Computed values

Al(Mg) in ordered Mg0.75Hg0.25S in Pmn2_1 (Wyckoff position 2a (0, 0.17, 0)) was studied in r2SCAN with HSE06 band edges (remark: further charges may be stable), where its transition level above valence band (+1/0) equals 2.77 eV and its transition level below conduction band (+1/0) equals 0.45 eV.
Within r2SCAN+U+rVV10, MgV8O20 in Pm is found to have a density of 3.56 g/cm³.
Within r2SCAN, Hf2ZrNb in P4/mmm is found to have a states at Fermi level with spin-orbit coupling of 1.45 per eV per atom and a cohesive energy with spin-orbit coupling of 5.89 eV/atom.
Within r2SCAN, Ti2CoAs in P2_1/m is found to have a plasma frequency of 2.72 eV, a rms Fermi velocity of 2.57 ×10⁵ m/s, a resistivity times mean free path of 18.2 ×10⁻¹⁶ Ω m², a lowest plasma frequency of 2.34 eV, a highest plasma frequency of 2.91 eV and a resistivity times mean free path along best axis of 15.5 ×10⁻¹⁶ Ω m².
Within HSE06+D3(BJ), 1T-ZrTe2 in P-3m1 (remark: doubtful: it includes the strain energy of another functional's geometry) is found to have a formation energy of -1.02 eV per atom. Experimentally, ZrTe2 (P-3m1) has a formation enthalpy of -294.1 kJ/mol, or -1.016 eV/atom (powder, 298.15 K, fluorine combustion calorimetry).
Within HSE06, Y2Ir2In in Immm is found to have an elastic Debye temperature of 238.9 K.
Cu2CdGeSe4 in Pmn2_1 was studied in r2SCAN, where its formation energy equals -0.41 eV per atom.
V(S) in wurtz-stannite Cu2HgSiS4 (2a site (0, 0.36, 0.09), most favorable growth conditions for the defect) was studied in r2SCAN with HSE06 band edges, where its formation energy with Fermi level at valence band top (charge 0) equals 1.33 eV, its formation energy with Fermi level at valence band top (charge -1) equals 2.85 eV and its formation energy with Fermi level at valence band top (charge -2) equals 4.69 eV.
Within PBEsol, geikielite (MgTiO3) (under uniaxial strain of -1.2% in the [1-100] direction) is found to have a lowest optical phonon at the zone centre (negative if imaginary) of 222.1 cm⁻¹, a mean electronic relative permittivity of 4.748 and a long-wavelength refractive index (mean over directions) of 2.179. In the lab, unstrained MgTiO3 (geikielite (hexagonal), R-3) shows a refractive index of 2.19 (mean index).
CaPdAs2 in Cmcm was studied in r2SCAN, where its reflectance (450 nm) equals 39 %, its reflectance (550 nm) equals 49 %, its reflectance (633 nm) equals 56 % and its reflectance (650 nm) equals 56 %.
Li4SrP2 in R-3m was studied in r2SCAN + SOC, where its valence spin splitting equals 0.00 meV, its valence spin splitting coefficient α equals 0.00 eV Å, its conduction spin splitting equals 0.00 meV and its conduction spin splitting coefficient α equals 0.00 eV Å.
the ordered Ga0.5Al0.5P0.25Sb0.75 (010) surface in Cm (slab thickness = 10.5 Å) was studied in HSE06, where its surface energy equals 0.58 J/m².